First-principles data

| Formula | Symmetry | System | lab value | Functional | Remark | Result |
|---|---|---|---|---|---|---|
| BiBaNa | P-62m | - | - | r²SCAN+rVV10 | - | mean on-site interatomic force constant (IFC) for Na 28 N/m; mean on-site interatomic force constant (IFC) for Ba 49 N/m; mean on-site interatomic force constant (IFC) for Bi 54 N/m |
| MoHf2B2 | Immm | - | - | r2SCAN meta-GGA | - | abs(C_Q) for Mo 7.91 MHz; Mo NQR frequency ν_NQR (highest line) 2.14 MHz; principal component of the electric field gradient at the boron site 0.36 ×10²¹ V/m²; asymmetry parameter of the electric field gradient at B 0.60; abs(C_Q) for B 0.348 MHz; B NQR frequency ν_NQR (highest line) 0.184 MHz |
| Ga3Co2Fe | P4/mmm | - | - | PET-OMat-S (machine-learned potential) | - | wavenumber of the lowest-lying optical phonon at the Brillouin zone centre (negative if imaginary) 118.0 cm⁻¹ |
| Be4Si2O7(OH)2 | Cmc21 | holes | - | HSE06 + spin-orbit coupling | - | maximum S²σ/τ at 300 K 14 ×10¹⁰ W/(m K² s); maximum S²σ/τ at 600 K 18 ×10¹⁰ W/(m K² s); maximum S²σ/τ at 900 K 20 ×10¹⁰ W/(m K² s) |
| C10H18CoN2O8 | P21/c | - | - | r²SCAN+rVV10 | - | elastic stiffness C44 9.4 GPa; elastic stiffness C55 12.9 GPa; elastic stiffness C66 9.3 GPa; elastic stiffness C15 -1.6 GPa; elastic stiffness C25 -2.5 GPa; elastic stiffness C35 -13.1 GPa |
| Fddd TiGe2(111) on I4/mmm Pr2O2Te(102) | - | - | - | r²SCAN+rVV10 | this method failed a lab check: work of separation | work of separation 0.64 J/m² |
| ZnRu2YLa | Imm2 | - | - | r2SCAN meta-GGA | - | Ru 4d orbital occupancy per atom 7.5; DOS-weighted average of E − E_F over occupied Ru 4d states -1.85 eV; Zn 3d orbital occupancy per atom 9.9; DOS-weighted average of E − E_F over occupied Zn 3d states -7.17 eV |
| Li3Fe2RhO6 | C2/m | - | - | r²SCAN+U | - | principal component of the electric field gradient at the iron site -0.192 ×10²¹ V/m²; asymmetry parameter of the electric field gradient at Fe 0.76; principal component of the electric field gradient at the rhodium site -2.55 ×10²¹ V/m²; asymmetry parameter of the electric field gradient at Rh 0.05 |
| Zn4TeSe3 | R3m | Se_{Te} defect, in the growth that favours it most | - | r²SCAN+rVV10 with HSE06 band edges | Its formation energy is below zero at every Fermi level, so either the crystal takes up this defect in bulk, or a competing phase that would limit it isn't listed | energy of defect formation with the Fermi level at the gap centre -0.19 eV |
| Al5NPAs3 | Imm2 | - | - | MACE-MPA-0 (machine-learned potential) | without LO-TO splitting | highest optical phonon frequency at Γ 442 cm⁻¹ |
| ZnCs3H5 | I4/mcm | Vac_{Cs} defect, site 8h at 0.18 0.68 0, in equilibrium with the phases into which the crystal would decompose | - | r²SCAN with HSE06 band edges | further charges may be stable | formation energy at the VBM for charge state 0 2.77 eV; formation energy at the VBM for charge state -1 3.40 eV |
| UInCl4 | C2/c | - | - | r²SCAN+U shifted to the HSE06 gap | - | n (λ = 589 nm, E at 36° to c) 1.95; refractive index for 589 nm light polarised parallel to the b-axis 1.96; refractive index at 589 nm for light polarized at 19° to a 2.00 |
| K3NiNp2O9 | P3m1 | - | - | r²SCAN+U | - | absolute local spin moment on Ni including SOC 1.67 μ_B |
| monoclinic barium bismuthate | C2/m | - | volume 16.42 Å³/atom (diffraction) | PET-OMat-S (machine-learned potential) | - | V/N 17 Å³ per atom |
| In5Co2La | Immm | - | - | r²SCAN + spin-orbit coupling | - | orbital moment of Co for c-axis magnetisation 0.103 μ_B |
| Sn3AgY | Pbcm | - | - | r2SCAN meta-GGA | - | Sn 5p orbital occupancy per atom 2.7; DOS-weighted average of E − E_F over occupied Sn 5p states -2.65 eV |
| Rh2RuO6 | P42/mnm | - | - | r2SCAN meta-GGA | - | ρ × λ (worst axis) 31.9 ×10⁻¹⁶ Ω m²; current spin polarization -64 % |
| Rb2LiAsS4 | Fddd | - | - | r²SCAN+rVV10 | - | d_NN(As–S) 2.17 Å; d_NN(Li–S) 2.39 Å; d_NN(Rb–S) 3.40 Å |
| AlMnV | I4mm | - | - | RPA@r²SCAN | - | ΔE_f -0.3 eV atom⁻¹ |
| Tl4OSe | P21/m | - | - | r²SCAN+rVV10 | - | principal component of the electric field gradient at the oxygen site -0.82 ×10²¹ V/m²; asymmetry parameter of the electric field gradient at O 0.47; abs(C_Q) for O 0.505 MHz; O NQR frequency ν_NQR (highest line) 0.146 MHz; principal component of the electric field gradient at the selenium site 2.75 ×10²¹ V/m²; asymmetry parameter of the electric field gradient at Se 0.90 |
| TlNiS | P21/c | - | - | r²SCAN+rVV10 | - | mean atoms-in-molecules (AIM) basin volume for Tl 27.2 Å3; mean atoms-in-molecules (AIM) basin volume for Ni 12.7 Å3; mean atoms-in-molecules (AIM) basin volume for S 21.8 Å3 |
| Sn4Pt3MgLa2 | P-4m2 | - | - | r2SCAN meta-GGA | - | avg. Im ε_inter for λ from 800 to 2500 nm 21 |
| RuAg3Cl2F6 | C2/m | - | - | r2SCAN meta-GGA | - | ΔE_f -1.4 eV atom⁻¹ |
| HgAgRbBr5 | C2/c | - | - | r²SCAN+rVV10 | - | ΔE_f -0.8 eV atom⁻¹ |
| amorphous Si69La21Al10 oxide | - | - | - | r²SCAN+rVV10 | a learned potential made the glass | Cahill-Pohl lower limit to the thermal conductivity at 300 K 0.94 W m⁻¹ K⁻¹; high-temperature limit of the Cahill-Pohl minimum thermal conductivity 1.1 W m⁻¹ K⁻¹; v_L 5.20 km s⁻¹; v_T 2.89 km s⁻¹ |
| Bi2Ba2KO7 | I4mm | - | - | r2SCAN meta-GGA | - | real relative permittivity (n² − k²) at 633 nm 0.78; imaginary part of the dielectric function at 633 nm 0.33 |
| Al5InAsSb5 | P3m1 | -1.5% biaxial strain in the (11-20) plane | - | PET-MAD-S 1.6 (machine-learned potential) | - | V/N 29 Å³ per atom |
| TiZrSr2O6 | C2/m | -0.8% biaxial strain in the (001) plane | - | r2SCAN meta-GGA | - | wavenumber of the lowest-lying optical phonon at the Brillouin zone centre (negative if imaginary) 66.72 cm⁻¹; direction-averaged optical dielectric constant 4.837; directionally averaged long-wavelength refractive index 2.199 |
| Pt3Ce | Pm-3m | - | - | r2SCAN meta-GGA | - | V/N 18 Å³ per atom |
| GaMnMg2N4 | Pmn21 | - | - | r2SCAN meta-GGA | - | electron effective mass along a 0.47 m_0; electron mass parallel to the b-axis 2.3 m_0; m_e*[001] 4.4 m_0 |
| CoEr6Br10 | P-1 | at 300 K | - | r²SCAN+rVV10 | - | Λ_median of heat-carrying phonons 26 nm; median group velocity of heat-carrying phonons 1.5 km s⁻¹; median lifetime of the phonons responsible for heat conduction 16 ps |
| calcium tetraborate | Pmn21 | - | - | r2SCAN meta-GGA | - | frequency of the most intense Raman mode 645 cm⁻¹; area percentage of the strongest Raman peak 11; differential Raman cross section per unit volume of the strongest line 4.7 ×10⁻⁹ per cm per sr; Raman efficiency summed over all modes 42 ×10⁻⁹ per cm per sr; Tr(ε_∞)/3 3.02 |